{"compound": "AgAlCu₂S₄", "space_group": "No. 121", "method": "PET-OMat-S (machine-learned potential)", "V/N [Å³/atom]": 19.5}
{"compound": "B11 AgTi", "observed": "formation enthalpy -3.199 kJ/mol (powder, direct synthesis calorimetry)", "method": "PET-MAD (a learned potential that was trained on r2SCAN), at its own relaxed structure and not DFT's", "heat of formation [eV per atom]": -0.06}
{"compound": "S₂TeZn₃", "space_group": "No. 186", "method": "PET-OMAD-S (machine-learned potential)", "bulk modulus [GPa]": 63}
{"compound": "CuLaSi", "space_group": "No. 109", "method": "r²SCAN", "imaginary part of the interband dielectric function at 0.5 eV": 27, "imaginary part of the interband dielectric function at 0.75 eV": 36, "imaginary part of the interband dielectric function at 1 eV": 39, "imaginary part of the interband dielectric function at 1.25 eV": 30, "imaginary part of the interband dielectric function at 1.5 eV": 17, "imaginary part of the interband dielectric function at 2 eV": 14}
{"compound": "GeO₈Sn₂Zr", "space_group": "No. 82", "method": "r²SCAN", "static relative permittivity": 27.5}
{"compound": "CaO₅Se₂", "space_group": "No. 60", "system": "T = 300 K", "method": "r²SCAN", "third-order anharmonic force in classically sampled thermal configurations as a percent of the harmonic force": 16}
{"compound": "CuMoNiTi₃", "space_group": "No. 139", "system": "biaxially strained by +2% in the (110) plane", "method": "r²SCAN", "V/N [Å³/atom]": 14.7}
{"compound": "C₁₂H₁₅BrN₂O₂", "space_group": "No. 11", "method": "r2SCAN+rVV10", "N 2p orbital occupancy per atom": 2.8, "occupied N 2p band center relative to the valence band maximum [eV]": -5.56, "Br 4p orbital occupancy per atom": 4.9, "occupied Br 4p band center relative to the valence band maximum [eV]": -2.63}
{"compound": "AsFePd₅", "space_group": "No. 123", "method": "r²SCAN", "worst-axis ρ0λ [×10⁻¹⁶ Ω m²]": 46.8}
{"compound": "GdRe₄Si₂", "space_group": "No. 58", "method": "r²SCAN", "rms atomic displacement of gadolinium per Cartesian direction at 298 K [angstrom]": 0.066, "rms atomic displacement of rhenium per Cartesian direction at 298 K [angstrom]": 0.052, "rms atomic displacement of silicon per Cartesian direction at 298 K [angstrom]": 0.062}
{"compound": "NaBa3Ti5Ta3O21", "space_group": "Cmc21", "system": "(001) surface", "method": "r²SCAN", "E_surf [J m-2]": 1.06}
{"compound": "SbSe₃Y", "space_group": "No. 148", "method": "r2SCAN+rVV10", "Sb–Se nearest-neighbor distance [angstrom]": 2.80, "Y–Se nearest-neighbor distance [angstrom]": 2.82}